DFT (PBEsol) run on Fe2YGeSi (No. 107), biaxially strained by -0.75% in the (001) plane finished: lowest ω_opt(Γ) (< 0 if imaginary) = 148.5 cm^-1
r2SCAN meta-GGA run on GaMoB (No. 63) finished: (ρλ)_max (worst transport axis) = 46.8 ×10⁻¹⁶ Ω m²
r²SCAN+rVV10 run on cubic SrF2(110) on hexagonal InGaO3(11-20) finished: work of separation (WoS) = 0.823 J m⁻², minimum atom–atom distance between film and substrate = 2.14 Å, interface dipole Δ = -0.700 eV
PET-OMAD-S+D3(BJ) (machine-learned potential) run on AuCuSc2Te4 (I-42m) (remark: without LO-TO splitting) finished: highest phonon wavenumber at q = 0 (without LO–TO splitting) = 253 cm^-1
r2SCAN meta-GGA run on CdNa4H6 (No. 9) finished: average electron effective mass = 1.50 m_e
r2SCAN meta-GGA run on Sc3SiB4 (P-6m2), (11-21) surface finished: surface energy = 2.1 J m⁻²
r2SCAN meta-GGA run on Sn2Au7Cs4 (No. 166) finished: E_p,mid/E_p,max of the three principal plasma energies = 0.65, α_sol (flat surface) = 61 %, visible light transmittance of a film 10 nm thick = 41 %, quasi-static Q_LSPR (−ε_1/ε_2) at 633 nm = 0.00, optical reflectivity at a wavelength of 633 nm = 29 %, difference in %R between polarizations (λ = 633 nm) = 8 points
HSE06 hybrid DFT run on NaSc(BH4)4 (Cmcm) finished: optical permittivity ε_opt = 2.45, RI = 1.57, double refraction = 0.008, sub-gap reflectivity R = 0.049, α_e = 16.6 Å³ per formula unit
r2SCAN meta-GGA run on Cu4Rh2Sr (No. 139) finished: average volume per atom = 15 Å³ per atom
r2SCAN meta-GGA run on AcSr2SbO6 (No. 14), Mössbauer hyperfine parameters of 121Sb finished: δ(Sb) relative to InSb = 7.97 mm/s, signed quadrupole coupling constant (QCC) of Sb = 0.78 mm/s, Sb-site V_zz = -1.78 ×10²¹ V/m², electric field gradient asymmetry η at the antimony nucleus = 0.90
HSE06 hybrid DFT run on MgCsCl3 (No. 194) finished: calculated VBM–CBM gap = 6.8 eV [experimental value: band gap 8.5 eV]
DFT-LDA run on Sr2SiO4 (No. 139) finished: average electron effective mass = 0.53 m_e
HSE06+SOC run on interface of InAs with Al0.5In0.5As on a (001) InAs0.5P0.5 substrate finished: band offset CBM(second layer) − CBM(first layer) = 0.656 eV, band offset VBM(first layer) − VBM(second layer) = 0.268 eV, calculated band gap of the first layer = 0.315 eV, calculated band gap of the second layer = 1.24 eV
r²SCAN+U run on RbCdCrF6 (Imma) finished: energy above the convex hull = 16 meV per atom, density = 4.34 g/cm^3
r2SCAN meta-GGA run on Au3Pd3Y2 (No. 155) finished: (ρλ)_max (worst transport axis) = 16.0 ×10⁻¹⁶ Ω m²
r²SCAN+rVV10 run on SnGa2MgAs4 (No. 121) finished: compression modulus = 64 GPa
r2SCAN meta-GGA run on GaCo4Fe2Si (No. 166) finished: enthalpy of formation = -0.4 eV atom⁻¹
r²SCAN+SOC run on Sn4Te3Se (No. 65), CB electrons (remark: The undoped crystal's own electrons and holes change the coefficient by 10 μV/K or more up to 10¹⁹ per cm³ at 300 K, up to 10²⁰ at 600 K and up to 10²⁰ at 900 K, and the second set's often at heavier doping and lower temperature too. Those values, of which some even have their sign reversed, hang on the overlap, and on giving electrons and holes the same relaxation time. r2SCAN can close a real gap. HSE06 gives these bands no gap) finished: largest ratio of power factor to scattering time at 600 K with a thermopower of at least 100 μV/K in magnitude = 53 ×10¹⁰ W/(m K² s)
r2SCAN meta-GGA run on HgGe5Si2As2 (No. 119), (001) surface finished: VBM depth below vacuum = 4.0 eV
r²SCAN+rVV10 run on C18H10ClN3O3 (No. 2) finished: electron effective mass along a direction 13° from [100] = 3.3 m_e, m_e* at 20° from b = 11 m_e
r²SCAN with HSE06 band edges run on GaNdBaO4 (No. 19), vanadium on the gallium site (remark: 4f levels left out) finished: charge-state transition level (+2/+1) referenced to the VBM = 2.76 eV, charge-state transition level (+2/+1) under the CBM = 2.71 eV, charge-state transition level (+1/0) referenced to the VBM = 3.65 eV, charge-state transition level (+1/0) under the CBM = 1.83 eV, charge-state transition level (0/−2) referenced to the VBM = 4.53 eV, charge-state transition level (0/−2) under the CBM = 0.95 eV
r2SCAN meta-GGA run on Ga3Zn2Sr2 (No. 12) finished: (ρλ)_max (worst transport axis) = 41.9 ×10⁻¹⁶ Ω m²
HSE06 hybrid DFT run on karrooite (MgTi2O5) (Cmcm) finished: minimum vertical separation between the two lowest conduction bands near the CBM (HSE06, up to 5 eV) = 0.14 eV
r2SCAN meta-GGA run on Cu3Ta4 (No. 191) finished: PDOS(E_F) of tantalum 5d orbitals per eV per atom of Ta = 0.84, PDOS(E_F) of copper 3d orbitals per eV per atom of Cu = 0.19
MACE-MPA-0 (machine-learned potential) run on Co3TiB (No. 221) finished: lowest ω_opt(Γ) (< 0 if imaginary) = 134.5 cm^-1
r²SCAN+U run on CoO2H (R-3m) (remark: has imaginary modes) finished: optical permittivity ε_opt = 5.36, RI = 2.32, double refraction = 0.214, sub-gap reflectivity R = 0.158, α_e = 4.29 Å³ per formula unit, wavenumber of the highest-lying longitudinal polar phonon = 1856 cm^-1
r²SCAN+rVV10 run on C11H17NO3S (No. 2) finished: average electron effective mass = 24.00 m_e
vdW-DF-C09 run on Zn4Pd3Rh (No. 123) finished: calculated VBM–CBM gap = 0.0 eV
r²SCAN and HSE06 run on Sr2LaCu2GaO7 (Ima2) (remark: signs depend on the cell's orientation) finished: e15 component of the piezoelectric stress tensor = 0.20 C/m², e24 component of the piezoelectric stress tensor = 0.04 C/m², e31 component of the piezoelectric stress tensor = 0.37 C/m², e32 component of the piezoelectric stress tensor = 0.00 C/m², e33 component of the piezoelectric stress tensor = -0.67 C/m²
DFT (PBEsol) run on Pd2ScMg2 (No. 164) finished: density of states within about 0.2 eV of the Fermi energy = 0.551 states/eV per atom, Hill-averaged shear modulus G_H = 31.90 GPa, Young's modulus E in the Hill approximation = 84.81 GPa, C11 = 129.0 GPa, C12 = 68.09 GPa, C13 = 56.50 GPa
r²SCAN+rVV10 run on Ba3Sn2P4 (C2/c) finished: average electron effective mass = 0.24 m_e
HSE06 hybrid DFT run on IrSbP (No. 14), (010) surface, top layer P, then Sb, from the bulk band edges finished: VBM depth below vacuum = 5.6 eV